Computed values

Y3RhC4 (space group Immm) by r2SCAN => reflectance (λ = 450 nm) 42 %, reflectance (λ = 550 nm) 42 %, reflectance (λ = 633 nm) 43 %, reflectance (λ = 650 nm) 41 %
R-3m Cs₂O(0001) deposited on F-43m GaAs(110), coincidence cell 3 by r2SCAN+rVV10 => work of separation (WoS) 0.322 J/m2, shortest interfacial contact distance 3.61 Å, dipole potential step across the interface -2.25 eV
SrMg₂Ir (space group Cmcm) by r2SCAN => number of electrons in occupied 5d states per Ir atom 8.9, barycentre of the filled part of the Ir 5d band referenced to the Fermi energy -1.99 eV
MgVF₄ (space group Cmmm) by r2SCAN+U => total magnetic moment per atom 0.00 μ_B/atom
Ag₆SeO₆ (space group R-3), biaxially strained by -2% in the (11-20) plane by PBEsol => calculated electronic band gap 0.00 eV
MgPbSi2Sb4 (space group I-4) by HSE06 (remark: doubtful: it includes the strain energy of another functional's geometry) => E_form 0.10 eV/atom
Au8Sn3 (space group C2/m) by r2SCAN => optical dielectric constant (real part, 633 nm) -15, Im(ε) at 633 nm 20
LaSnGe (space group Cmcm) by r2SCAN => ωp 4.64 eV, rms band velocity at the Fermi level 6.08 ×10⁵ m/s, ρ0 × λ 15.3 ×10⁻¹⁶ Ω m², smallest intraband plasma frequency 2.71 eV, maximum Drude plasma frequency 5.51 eV, ρλ along the most favorable axis 11.3 ×10⁻¹⁶ Ω m²
LuScTe2 (space group P-3m1), spin-orbit: if heavy by the bands' velocities (r2SCAN, with PBEsol's spin-orbit correction) => r2SCAN plasma frequency 3.21 eV
BAl₃P₃Sb (space group P3m1) by r2SCAN => wavenumber of the lowest-lying optical phonon at the Brillouin zone centre (negative if imaginary) 57.19 cm⁻¹
Ca₈Pt₂Cu (space group Cm) by r2SCAN => closest Ca–Pt contact distance 2.89 Å, closest Ca–Cu contact distance 3.10 Å
SnAs₄Se₇ (space group P-3m1) by HSE06+SOC => intrinsic a-axis conductivity normalised by the relaxation time τ at room temperature 0.0014 ×10¹⁸ per Ω m s, intrinsic a-axis conductivity normalised by the relaxation time τ at 600 K 0.16 ×10¹⁸ per Ω m s, intrinsic a-axis conductivity normalised by the relaxation time τ at 900 K 0.86 ×10¹⁸ per Ω m s
Sr₃CaNb₂O₉ (space group P2₁/c) by r2SCAN => DOS effective mass md* of the conduction band 1.4 mₑ, effective density of states in the conduction band at room temperature 4.4e+19 cm^-3, energy separation to the next conduction band 0.00 eV, valence-band hole effective mass 13 mₑ, hole density-of-states effective mass 12 mₑ, valence-band effective DOS at room temperature 1e+21 cm^-3
Y₃Ag₃TeS₈ (space group R-3m) by r2SCAN => stiffness matrix element C11 119 GPa, stiffness matrix element C12 45.3 GPa, stiffness matrix element C13 40.1 GPa, stiffness matrix element C33 69.5 GPa, stiffness matrix element C44 6.5 GPa, stiffness matrix element C14 1.8 GPa
Ti4RuGe (space group P3m1) by r2SCAN => crystallographic density Dx 6.55 g/cm3, energy above the convex hull of competing phases 51 meV atom⁻¹, cohesive energy of the solid 5.39 eV/atom, total density of states (TDOS) at EF 0.37 per eV per atom
OCl₂ (space group I4₁/amd), at 1 gigapascals by EV93 (remark: doubtful) => orientationally averaged effective hole mass (harmonic average) 3.032 mₑ
α-quartz silica, complex of an oxygen interstitial and interstitial hydrogen by r2SCAN => E_bind for (Hᵢ–Oᵢ)⁺ formed from Hᵢ⁺ + Oᵢ⁰ (energy cost of separating the pair) 0.43 eV, E_bind for (Hᵢ–Oᵢ)⁰ formed from Hᵢ⁺ + Oᵢ⁻ (energy cost of separating the pair) 2.31 eV, E_bind for (Hᵢ–Oᵢ)⁻ formed from Hᵢ⁺ + Oᵢ²⁻ (energy cost of separating the pair) 4.09 eV
LaPd8Cu4 (space group C2/m), neutral Pd interstitial, 26-atom cell by HSE06 => N(E) within ~0.4 eV of EF 0.304 states/eV per atom
CsNiCl3 (space group P63/mmc) by r2SCAN+U+rVV10 (remark: without LO-TO splitting) => maximum zone-center phonon frequency (no LO-TO splitting) 284 cm⁻¹ [lab value: highest zone-centre phonon 258.1 cm⁻¹ (powder, Raman at room temperature)]
BaPtSn₂Ge (space group I4mm) by r2SCAN => N_5d(EF) of Ba in states/(eV·Ba atom) 0.20, N_5d(EF) of Pt in states/(eV·Pt atom) 0.19, N_5s(EF) of Sn in states/(eV·Sn atom) 0.054, N_5p(EF) of Sn in states/(eV·Sn atom) 0.25, N_4s(EF) of Ge in states/(eV·Ge atom) 0.017, N_4p(EF) of Ge in states/(eV·Ge atom) 0.34
MoP₂ (molybdenum diphosphide) (space group Cmc2₁), arsenic-for-molybdenum substitution, 12.5% As doping by HSE06 => N(E) within ~0.4 eV of EF 0.124 states/eV per atom
Gd₃ScO (space group Pm-3m) by r2SCAN => interband imaginary permittivity ε″ at 0.5 eV 62, interband imaginary permittivity ε″ at 0.75 eV 34, interband imaginary permittivity ε″ at 1 eV 26, interband imaginary permittivity ε″ at 1.25 eV 25, interband imaginary permittivity ε″ at 1.5 eV 22, interband imaginary permittivity ε″ at 2 eV 16
Ag₆MgF₁₂ (space group R-3) by HSE06 => magnitude of the largest Ag magnetic moment within atomic spheres 0.44 μ_B, magnitude of the largest F magnetic moment within atomic spheres 0.16 μ_B
Cd₃Te₂S (space group Cmc2₁) by r2SCAN+rVV10 => bulk elastic modulus 48 GPa